| Crystal | Space group | Case | measured | Theory | Remark | Result |
|---|---|---|---|---|---|---|
| monoclinic Ba$_8$SrMg$_2$(51$\bar{1}$) | No. 12 | Ba termination above Ba$_2$Mg | - | r²SCAN | - | electron work function 2.52 eV |
| tetragonal Cd$_3$BeSe$_4$ | No. 121 | temperature: 300 | - | HSE06 | - | lattice thermal conductivity (LTC) along the highest-LTC direction, HSE06-BTE, 300 K 5.85 W/(m·K); isotropic average of κ$_l$ at 300 K in the absence of isotopic disorder (HSE06 Boltzmann transport calculation) 5.82 W/(m·K); four-phonon scattering rate normalized to the total rate for heat-carrying phonons at 300 K (BTE at the HSE06 level) 16.9 %; Λ at κ$_{cum}$/κ$_L$ = 0.5 (HSE06 phonon BTE, 300 K) 112.4 nm; HSE06 lattice thermal conductivity in the a direction at 300 K from the phonon BTE 5.85 W/(m·K); HSE06 phonon thermal conductivity in the b direction at 300 K from Boltzmann transport theory 5.85 W/(m·K) |
| monoclinic TlUSe$_2$Cl | No. 11 | - | - | r²SCAN+rVV10 | - | Tl 6s orbital occupancy per atom 1.9; mean energy of the filled thallium 6s states measured from the valence band edge -4.66 eV; Tl 6p orbital occupancy per atom 0.8; U 6d orbital occupancy per atom 2.3; U 5f orbital occupancy per atom 2.8; mean energy of the filled uranium 5f states measured from the valence band edge -0.94 eV |
| C4H9PO4S | Pc | - | - | r²SCAN+rVV10 | doubtful | conduction-band effective mass 2.94 m₀ |
| VP2O7 | C2/c | at 300 K | - | r²SCAN+U | - | κ$_{ph}$ ∥ a 7.2 W/(m·K); lattice contribution to the b-axis thermal conductivity 6.3 W/(m·K); κ$_L$ along c 7.5 W/(m·K) |
| hexagonal Ba$_5$Ga$_2$Al$_3$Ge | No. 187 | - | - | r²SCAN | - | volume 30.5 Å³ per atom |
| monoclinic Tl2ThI4Br2 | C2/m, monoclinic | - | - | r²SCAN+rVV10 | - | average QTAIM charge of Tl 0.68 e; average QTAIM charge of Th 2.30 e; average QTAIM charge of I -0.59 e; average QTAIM charge of Br -0.66 e |
| La5S7 | C2/m | - | - | r²SCAN+rVV10 | - | elastic constant C$_{46}$ -3.9 GPa |
| cubic Cd$_7$ZnTe$_8$ | No. 216 | H in an interstitial position | - | DD-RSH-CAM | - | (+/−) charge transition level above the VBM 1.37 eV; (+/−) charge transition level below the CBM 0.64 eV |
| Au2TiTe3 | C2/m | - | - | r²SCAN+rVV10 | - | volume 25.5 Å³ per atom |
| Cu2CdSiSe2Te2 | C2 | - | - | PBEsol | - | median optical transition energy 3.252 eV; hole effective mass (harmonic mean over directions) 0.135 m₀ |
| tetragonal Y$_2$ScAg | No. 123 | - | - | r²SCAN | - | spontaneous magnetization 0.25 T; spin polarization P at the Fermi energy 33 % |
| hexagonal LaRh$_3$PtB | No. 191 | - | - | r²SCAN | - | CIE 1976 lightness 80; redness (a*) -1; yellowness (b*) 2; C* (CIELAB color) 2 |
| orthorhombic Mg$_8$Ga$_2$Al | No. 71 | - | - | r²SCAN | metallic, and in good metals electrons carry most of the heat | Pugh ratio (K/G) 2.71; longitudinal elastic wave velocity (v$_l$) 5.16 km s⁻¹; transverse wave speed c$_T$ 2.57 km s⁻¹; average acoustic velocity 2.88 km s⁻¹; Debye temperature 313 K; minimum lattice thermal conductivity 0.76 W/(m·K) |
| YScNi2Si4 | Amm2 | - | - | r²SCAN | - | resistivity–mean free path product along the worst axis 19.9 ×10⁻¹⁶ Ω m² |
| hexagonal CaP | No. 189 | - | - | HSE06+D3 | - | volume 22.8 Å³ per atom |
| ZrSe2S | P21/m | electrons | - | r²SCAN + SOC | The undoped crystal's own electrons and holes change the coefficient by 10 μV/K or more up to 10¹⁹ per cm³ at 900 K, and the second set's often at heavier doping and lower temperature too. Those values hang on the gap, and on giving electrons and holes the same relaxation time. r2SCAN usually makes a gap too narrow. HSE06 gives these bands a gap of 1.25 eV | maximum S²σ/τ at 300 K 22 ×10¹⁰ W/(m K² s); maximum S²σ/τ at 600 K 74 ×10¹⁰ W/(m K² s); maximum S²σ/τ at 900 K 130 ×10¹⁰ W/(m K² s) |
| monoclinic LaMoO$_4$(11$\bar{1}$) | No. 15 | a half-occupied layer of O termination above Mo, O, O, La, O, O, La, O, O, Mo, 2 O and Mo | - | r²SCAN+U | - | atom-projected moment m of the Mo atoms closest to the surface 0.40 μ_B |
| monoclinic Si$_2$CGe | No. 6 | neutral Si vacancy defect (site 8 of 8), 32-atom cell, μ$_i$ = μ$_i$(pure element) | - | HSE06 | doubtful: it includes the strain energy of another functional's geometry | E$_f$ 1.75 eV |
| YHf2Ga4 | I4/mmm | - | - | r²SCAN | - | Y 4d orbital occupancy per atom 2.1; occupied Y 4d band center relative to the Fermi level -1.92 eV; Hf 5d orbital occupancy per atom 3.1; occupied Hf 5d band center relative to the Fermi level -2.02 eV; Ga 4s orbital occupancy per atom 1.0; occupied Ga 4s band center relative to the Fermi level -6.72 eV |
| rhombohedral In$_4$Te$_3$ | No. 166 | - | In4Te3 (Pnnm): formation enthalpy -235.5 kJ/mol (powder, 298.15 K, bomb calorimetry of the reaction with Te to InTe) | LDA | - | formation enthalpy -0.28 eV/atom |
| rhombohedral CaSi(BO$_3$)$_2$ | No. 148 | Si-site Al | - | r²SCAN with HSE06 band edges | - | free-to-bound emission linewidth at 300 K (electron capture in charge state 0) 0.88 eV |
| monoclinic SnNb$_2$O$_6$ | No. 15 | Nb interstitial | - | HSE06 | - | (5+/3+) charge transition level above the VBM 1.44 eV; (5+/3+) charge transition level below the CBM 1.06 eV; (3+/2+) charge transition level above the VBM 1.92 eV; (3+/2+) charge transition level below the CBM 0.58 eV; (2+/+) charge transition level above the VBM 1.97 eV; (2+/+) charge transition level below the CBM 0.53 eV |
| Co3Cr4(PO4)6 | P-1 | at 600 K | - | r²SCAN+U | - | median mean free path Λ of thermal energy carriers 24 nm; thermal-conductivity-weighted median phonon group velocity 3.9 km s⁻¹; τ$_{median}$ of heat-conducting phonons 5.3 ps |